First-principles data

[r²SCAN] Cu5Sn4 with Au on 3 of 15 Cu sites and Bi on 2 of 12 Sn sites: excess volume relative to the pure elements = -5.71 %, formation energy (E_form) = -0.0287 eV/atom, energy with respect to the most stable combination of other phases = 0.044 eV/atom
[r²SCAN] Al2FeMgLa [P4/mmm]: hull distance = 150 meV/atom, crystal binding energy relative to isolated atoms = 3.69 eV/atom, Fermi-level density of states = 0.31 per eV per atom, Sommerfeld constant without mass enhancement = 3.60 mJ/(mol K²), crystal density = 4.33 g cm⁻³
[r²SCAN] In5Pd4Rh [P4/mmm]: hull distance = 13 meV/atom, crystal binding energy relative to isolated atoms = 3.93 eV/atom, Fermi-level density of states = 0.39 per eV per atom, Sommerfeld constant without mass enhancement = 9.1 mJ/(mol K²), crystal density = 10.63 g cm⁻³
[r2SCAN, quasi-harmonic to first order, at constant pressure, with the electrons' part, if any] Pd7Fe5 [C2/m]: C_p(300 K) from r2SCAN = 298 J/(mol K)
[r2SCAN+U] AuCoO2 [P63/mmc]: entropy of lattice vibrations at 50 K = 6.0 J/(mol K), entropy of lattice vibrations at 100 K = 20.4 J/(mol K), entropy of lattice vibrations at 200 K = 49.2 J/(mol K), entropy of lattice vibrations at 298 K = 74.8 J/(mol K), entropy of lattice vibrations at 600 K = 133.2 J/(mol K), entropy of lattice vibrations at 1000 K = 181.6 J/(mol K)
[r²SCAN] CuSrBaGe3 [Fmmm]: hull distance = 0.0 meV/atom, crystal binding energy relative to isolated atoms = 3.84 eV/atom, Fermi-level density of states = 0.15 per eV per atom, Sommerfeld constant without mass enhancement = 2.10 mJ/(mol K²), crystal density = 5.52 g cm⁻³
[r²SCAN] CrMn3Na4S8 [C2/m]: hull distance = 22 meV/atom, crystal binding energy relative to isolated atoms = 3.72 eV/atom, Fermi-level density of states = 0.18 per eV per atom, Sommerfeld constant without mass enhancement = 6.7 mJ/(mol K²), crystal density = 3.22 g cm⁻³
[r²SCAN] Ga10PtLa2 [I4/mmm]: hull distance = 0.0 meV/atom, crystal binding energy relative to isolated atoms = 3.86 eV/atom, Fermi-level density of states = 0.21 per eV per atom, Sommerfeld constant without mass enhancement = 6.5 mJ/(mol K²), crystal density = 7.64 g cm⁻³, ΔH_f (incl. SOC) = -0.628 eV/atom
[r²SCAN] Ba2CuP2O8 [C2/m]: entropy of lattice vibrations at 50 K = 26 J/(mol K), entropy of lattice vibrations at 100 K = 83 J/(mol K), entropy of lattice vibrations at 200 K = 186 J/(mol K), entropy of lattice vibrations at 298 K = 268 J/(mol K), entropy of lattice vibrations at 600 K = 450 J/(mol K), entropy of lattice vibrations at 1000 K = 602 J/(mol K)
[r²SCAN] Y4Ir [I4/m]: hull distance = 78 meV/atom, crystal binding energy relative to isolated atoms = 5.12 eV/atom, Fermi-level density of states = 0.82 per eV per atom, Sommerfeld constant without mass enhancement = 9.70 mJ/(mol K²), crystal density = 6.44 g cm⁻³, ΔH_f (incl. SOC) = -0.393 eV/atom
[r²SCAN] AgPdMg2 [Fm-3m]: hull distance = 7 meV/atom, crystal binding energy relative to isolated atoms = 3.06 eV/atom, Fermi-level density of states = 0.32 per eV per atom, Sommerfeld constant without mass enhancement = 3.00 mJ/(mol K²), crystal density = 6.50 g cm⁻³
[r2SCAN+rVV10] β-SeO2 [Pmc21]: C_v(50 K) = 13.2 J/(mol K), C_v(100 K) = 28.2 J/(mol K), C_v(200 K) = 46.5 J/(mol K), C_v(298 K) = 56.4 J/(mol K), C_v(600 K) = 68.4 J/(mol K), C_v(1000 K) = 72.3 J/(mol K) [experiment: SeO2 (P42/mbc): heat capacity 13.937 cal/(mol K) (298 K)]
[r²SCAN] NiCaAs [P63/mmc]: hull distance = 0.0 meV/atom, crystal binding energy relative to isolated atoms = 4.11 eV/atom, Fermi-level density of states = 0.63 per eV per atom, Sommerfeld constant without mass enhancement = 4.44 mJ/(mol K²), crystal density = 4.98 g cm⁻³
[r²SCAN] Cu3Ag2F10 [C2/m]: hull distance = 51 meV/atom, crystal binding energy relative to isolated atoms = 3.33 eV/atom, Fermi-level density of states = 0.10 per eV per atom, Sommerfeld constant without mass enhancement = 3.6 mJ/(mol K²), crystal density = 5.55 g cm⁻³
[r²SCAN] SnSr2Ge3 [Pnma]: hull distance = 65 meV/atom, crystal binding energy relative to isolated atoms = 3.60 eV/atom, Fermi-level density of states = 0.26 per eV per atom, Sommerfeld constant without mass enhancement = 3.60 mJ/(mol K²), crystal density = 5.19 g cm⁻³, ΔH_f (incl. SOC) = -0.515 eV/atom
[PBEsol+DMFT] ZnCoFeTi3 [I4/mmm]: Sommerfeld coefficient γ = 18.222 mJ/(mol K²)
[r²SCAN] Pu2Ni2Sn [P4/mbm]: hull distance = 33 meV/atom, crystal binding energy relative to isolated atoms = 4.21 eV/atom, Fermi-level density of states = 1.31 per eV per atom, Sommerfeld constant without mass enhancement = 15.40 mJ/(mol K²), crystal density = 12.13 g cm⁻³, ΔH_f (incl. SOC) = -0.430 eV/atom
[PBEsol+DMFT] Mn4GaGe3 [R3], +2.4% biaxial strain in the (10-10) plane: Sommerfeld coefficient γ = 105.20 mJ/(mol K²)
[r²SCAN] Li8SiO6 [P63cm]: C_v(50 K) = 9 J/(mol K), C_v(100 K) = 58 J/(mol K), C_v(200 K) = 177 J/(mol K), C_v(298 K) = 252 J/(mol K), C_v(600 K) = 334 J/(mol K), C_v(1000 K) = 358 J/(mol K)
[r²SCAN] HfZrCN [P4/mmm]: lowest zone-center optical phonon frequency (negative if imaginary) = 184.9 cm⁻¹, coefficient of linear expansion at 300 K averaged over the three principal axes = 6.034 10⁻⁶/K, linear thermal expansivity normal to the c-axis at 300 K = 6.243 10⁻⁶/K, α_c at 300 K = 5.617 10⁻⁶/K, macroscopic Grüneisen parameter at 300 K = 1.796, C_p at 300 K = 78.20 J/(mol K)
[r²SCAN] PtFe [Pmma]: hull distance = 40 meV/atom, crystal binding energy relative to isolated atoms = 5.47 eV/atom, Fermi-level density of states = 0.52 per eV per atom, Sommerfeld constant without mass enhancement = 2.48 mJ/(mol K²), crystal density = 14.88 g cm⁻³, ΔH_f (incl. SOC) = -0.287 eV/atom [experiment: PtFe (P4/mmm): formation enthalpy -46 kJ/mol (high-temperature direct synthesis calorimetry); PtFe (P4/mmm): density 15.5 g/cm³ (equiatomic permanent-magnet alloy)]
[r2SCAN, harmonic] LaGe [Cmcm]: DFT (r2SCAN) vibrational entropy at T = 298 K = 82.4 J/(mol K), r2SCAN wavenumber of the highest optical mode at Γ excluding the non-analytical term = 182 cm⁻¹, phonon ω_min (r2SCAN, negative if imaginary, else 0) = 0 cm⁻¹, minimum optical phonon frequency at q = 0 (r2SCAN, imaginary given as negative) = 75 cm⁻¹, average phonon frequency (r2SCAN) = 116 cm⁻¹, zero-point energy (r2SCAN) = 21.5 meV/atom
[PBEsol+DMFT] IrMo2Ge2 [P4/mbm]: Sommerfeld coefficient γ = 17.010 mJ/(mol K²)
[r²SCAN] Ca3Sr7 [C2/m]: hull distance = 10 meV/atom, crystal binding energy relative to isolated atoms = 1.88 eV/atom, Fermi-level density of states = 0.41 per eV per atom, Sommerfeld constant without mass enhancement = 9.6 mJ/(mol K²), crystal density = 2.35 g cm⁻³
[PET-OMAD-S (machine-learned potential)] HgBa2Ge [Fm-3m]: lowest zone-center optical phonon frequency (negative if imaginary) = 47.34 cm⁻¹, coefficient of linear expansion at 300 K averaged over the three principal axes = 19.95 10⁻⁶/K, macroscopic Grüneisen parameter at 300 K = 1.476, C_p at 300 K = 101.40 J/(mol K), S_298.15 = 222.32 J/(mol K)
[r2SCAN+rVV10] arsenic-selenium-sulfur glass (5 at.% As, 68 at.% Se and 27 at.% S) (remark: a learned potential made the glass): phonon contribution to the entropy at 300 K = 4.99 k_B per atom, zero-point energy = 29.2 meV/atom
[r²SCAN] Rh3AuGa2 [P4/mmm]: hull distance = 12 meV/atom, crystal binding energy relative to isolated atoms = 4.72 eV/atom, Fermi-level density of states = 0.47 per eV per atom, Sommerfeld constant without mass enhancement = 6.66 mJ/(mol K²), crystal density = 12.5 g cm⁻³, ΔH_f (incl. SOC) = -0.482 eV/atom
[PBEsol+DMFT] MoZrN [P4/nmm], ε_[110] = -1%, uniaxial: Sommerfeld coefficient γ = 2.910 mJ/(mol K²)
[r²SCAN] Al3Dy2Si2 [C2/m]: hull distance = 0.0 meV/atom, Fermi-level density of states = 0.27 per eV per atom, Sommerfeld constant without mass enhancement = 4.48 mJ/(mol K²), crystal density = 5.81 g cm⁻³
[r²SCAN] In3Au12Mg [P4/mmm]: hull distance = 27 meV/atom, crystal binding energy relative to isolated atoms = 3.31 eV/atom, Fermi-level density of states = 0.32 per eV per atom, Sommerfeld constant without mass enhancement = 12.0 mJ/(mol K²), crystal density = 15.64 g cm⁻³, ΔH_f (incl. SOC) = -0.185 eV/atom
[r²SCAN] In7Sb [Fm-3m]: crystal binding energy relative to isolated atoms = 2.38 eV/atom, Fermi-level density of states = 0.41 per eV per atom, Sommerfeld constant without mass enhancement = 7.76 mJ/(mol K²), crystal density = 7.18 g cm⁻³, ΔH_f (incl. SOC) = 0.034 eV/atom
[r²SCAN] Mn2Ru [P63/mmc]: hull distance = 222 meV/atom, crystal binding energy relative to isolated atoms = 4.17 eV/atom, Fermi-level density of states = 0.79 per eV per atom, Sommerfeld constant without mass enhancement = 5.58 mJ/(mol K²), crystal density = 9.11 g cm⁻³